rev-vdW-DF2 gives cubic BaF2 (space group Fm-3m) (remark: without LO-TO splitting) a highest zone-center phonon of 242 cm⁻¹. Experiment gives it a highest zone-centre phonon of 240.9 cm⁻¹ (fluorite, single crystal, 300 K, Raman spectroscopy). r2SCAN with HSE06 band edges predicts that a F-on-O substitution in monazite-type bismuth orthophosphate (space group P21/c) (site 4e at 0.41 0.2 0.12, in the growth that favours it most) (remark: further charges may be stable) has a formation energy with Fermi level in mid gap of -0.25 eV. HSE06 with spin–orbit coupling predicts that negative charge carriers (e⁻) in SrCaSn intermetallic (space group Pnma) has a highest power factor over relaxation time (with a coefficient of at least 100 microvolt per K, 300 K) of 4.0 ×10¹⁰ W/(m K² s). DFT-r2SCAN gives Cs3SiF7 (space group P4/mbm) a theoretical least direct gap of 6.76 eV. r2SCAN with spin–orbit coupling gives hole carriers in gold scandium oxide (Au3ScO6) (space group P-1) (remark: The undoped crystal's own electrons and holes change the coefficient by 10 μV/K or more up to 10¹⁸ per cm³ at 900 K, and the second set's often at heavier doping and lower temperature too. Those values hang on the gap, and on giving electrons and holes the same relaxation time. r2SCAN usually makes a gap too narrow. HSE06 gives these bands a gap of 2.52 eV) a Seebeck coefficient at 900 K (doping 1e+18 per cm³) of 577 μV/K, a Seebeck coefficient at 900 K (doping 1e+19 per cm³) of 582 μV/K, a Seebeck coefficient at 900 K (doping 1e+20 per cm³) of 388 μV/K and a Seebeck coefficient at 900 K (doping 1e+21 per cm³) of 202 μV/K. vdW-DF2 gives cubic Hf3N4 (space group I-43d) an elastic constant C33 of 224 GPa, an elastic constant C44 of 33.2 GPa and an elastic constant C66 of 33.2 GPa. DFT (LDA) gives Cu3Au-type TaIr3 (at 4 GPa) a lowest optical phonon at the zone centre (negative if imaginary) of 135.6 cm⁻¹. DFT-r2SCAN predicts that Ca5LaGa6 intermetallic (space group Cmmm) has an interband ε2 (0.5 eV) of 58, an interband ε2 (0.75 eV) of 33, an interband ε2 (1 eV) of 23, an interband ε2 (1.25 eV) of 20, an interband ε2 (1.5 eV) of 21 and an interband ε2 (2 eV) of 15. r2SCAN+rVV10 gives a V(111)/InSe(0001) (P-6m2) stack (remark: this method failed a lab check: work of separation) a work of separation of 2.76 J/m². r2SCAN+rVV10 predicts that Bi24OsAs7S48 (space group P1) has a volume of 25.5 Å³ per atom. r2SCAN+U predicts that GeVO4 (space group Cmmm) has a rms displacement along one axis at 0 K (Ge) of 0.033 Å, a rms displacement along one axis at 0 K (V) of 0.036 Å and a rms displacement along one axis at 0 K (O) of 0.050 Å. r2SCAN+rVV10 predicts that a Pt5Se4(001)/WC(10-11) stack has a work of separation of 2.64 J/m², a shortest distance across of 2.45 Å and a contact potential of 0.97 eV. r2SCAN+rVV10 shifted to the HSE06 gap gives neptunium(IV) bromide (NpBr4) (space group C2/m) a refractive index at 589 nm (at 34° from c) of 2.17, a refractive index at 589 nm (along b) of 2.34 and a refractive index at 589 nm (at 26° from a) of 2.36. DFT-r2SCAN gives a neutral Fe vacancy in Fe6Ge5 (space group C2/m) (site 4e at 0.25 0.25 0, Fe-rich) a formation energy of 0.44 eV. DFT-r2SCAN gives YTa7O19 (space group P-6c2) an electronic permittivity by r2SCAN of 5.06. DFT-HSE06 predicts that Hg on Te's site in MgHg3Te4 (space group P-43m) has a transition level above valence band (+2/+1) of 0.75 eV, a transition level below conduction band (+2/+1) of 0.01 eV, a transition level above valence band (+1/0) of 0.77 eV and a transition level below conduction band (+1/0) of 0.00 eV. r2SCAN+rVV10 gives copper cadmium chloride (Cu3CdCl8) (space group C2/m) a hole density of states mass of 5.8 m_e, an effective density of valence states at 300 K of 3.5e+20 per cm³ and a distance to the next valence band of its spin of 0.10 eV. r2SCAN+rVV10 gives CaOsBr6 (space group C2/m) a mean Bader charge (Ca) of 1.55 e, a mean Bader charge (Os) of 1.10 e and a mean Bader charge (Br) of -0.44 e. DD-RSH-CAM gives SrLa2Te2F4 (space group I4/mmm) (on the lattice of SrLa2Se2F4) a theoretical smallest direct gap of 1.370 eV. r2SCAN and r2SCAN+rVV10 predicts that SnBS3 (space group P21/c) has a static dielectric constant of 18.6. DFT-r2SCAN gives Cu2TeS3 (space group Cc) a gap slope with pressure of 2.4 meV/GPa, a theoretical gap slope with log volume of -0.13 eV and a hydrostatic bulk modulus of 54.0 GPa. revPBE+D3 gives δ-dierbium trisulfide (space group P21/m) a formation energy of -2.20 eV per atom. PET-OMat-S (machine-learned potential) predicts that thallium bismuth disulfide (TlBiS2) (space group R3m) has a lowest optical phonon at the zone centre (negative if imaginary) of 34.93 cm⁻¹. DFT-r2SCAN predicts that bismuth molybdenum oxide (Bi2MoO6) (space group Pca21) has an electron Frohlich coupling of 3.52, an electron polaron binding of 191 meV, a hole Frohlich coupling of 4.42, a hole polaron binding of 242 meV and a mean longitudinal polar phonon of 51 meV.